| formula | symmetry | case | method | remark | result | measured |
|---|---|---|---|---|---|---|
| InAl2P3 | Cc | - | r²SCAN+rVV10 | - | modulus of rigidity 45 GPa; Young's modulus 114 GPa | - |
| diopside (CaMgSi2O6) | C2/c, no. 15 | Mg(Ca) defect, at the defect's most favorable μ limit | r²SCAN with HSE06 band edges | - | formation energy with the Fermi level at midgap 0.31 eV | - |
| (001)-oriented orthorhombic Ru1 Si2 surface | Cmce, no. 64 | terminated by a half layer of Si over 2 Ru, from the bulk band edges | r2SCAN | - | E_vac − E_CBM 3.53 eV | - |
| orthorhombic ordered Ba0.75Sr0.25O | Cmmm, no. 65 | - | MACE-MPA-0 (machine-learned potential) | - | polycrystalline shear modulus in the Voigt-Reuss-Hill approximation 38.47 GPa; Young's modulus (Voigt–Reuss–Hill average) 97.05 GPa; ν_VRH 0.261; longitudinal acoustic velocity (polycrystalline average) 4.598 km s⁻¹; transverse wave speed c_T in a polycrystalline solid 2.613 km s⁻¹; θ_D from elastic constants 314.7 K | - |
| PrMn4Al8 | I4/mmm | - | r2SCAN | - | ρ_calc 4.61 g/cc; decomposition energy (negative if stable) 14 meV per atom; electronic density of states at the Fermi level N(E_F) 0.33 per eV per atom | - |
| Mg2SiO4 | Cmc21 | -1.2% biaxial strain in the (001) plane | r2SCAN | without LO-TO splitting | highest Γ-point phonon frequency 900 1/cm | unstrained Mg2SiO4 (Fd-3m): highest zone-centre phonon 834 cm⁻¹ (Raman) |
| HfZr2Ir3 | Immm | - | r2SCAN | - | unsigned quadrupole coupling constant (QCC) of Zr 11.9 MHz; frequency of the uppermost Zr NQR line 3.18 MHz | - |
| Ga on AlP(110) | - | - | r²SCAN with HSE06 band edges | this method failed a lab check: a barrier's change between two contacts on one III–V crystal; this method failed a lab check: a barrier's change between two nitrides or other such compounds on Si or Ge | E_c − E_F at the interface 0.879 eV; E_F − E_v at the interface 1.38 eV | - |
| monoclinic Ba1 La4 Se5 | C2/m, no. 12 | - | r²SCAN+rVV10 | - | λ_dip (reflectance) 430 nm; reflectivity at the dip wavelength 8 % | - |
| CoPd2Te2 | Ibam | - | r2SCAN | - | Co a-axis RMS displacement at 298 K 0.083 angstrom; square root of the b-axis mean-square displacement of Co at 298 K 0.081 angstrom; rms vibrational amplitude of cobalt in the c direction at 298 K 0.073 angstrom; Pd a-axis RMS displacement at 298 K 0.094 angstrom; square root of the b-axis mean-square displacement of Pd at 298 K 0.098 angstrom; rms vibrational amplitude of palladium in the c direction at 298 K 0.102 angstrom | - |
| rhombohedral Ag1 La1 S1 Se1 | R-3m, no. 166 | hole-type charge carriers | r²SCAN + SOC | - | S at carrier concentration 1e+18 cm⁻³ and T = 300 K 671 μV/K; S at carrier concentration 1e+19 cm⁻³ and T = 300 K 472 μV/K; S at carrier concentration 1e+20 cm⁻³ and T = 300 K 275 μV/K; S at carrier concentration 1e+21 cm⁻³ and T = 300 K 96 μV/K | - |
| Zr2PdSi2 | Immm | +3% uniaxial strain along [010], other dimensions held | r2SCAN | - | calculated electronic band gap 0.00 eV | - |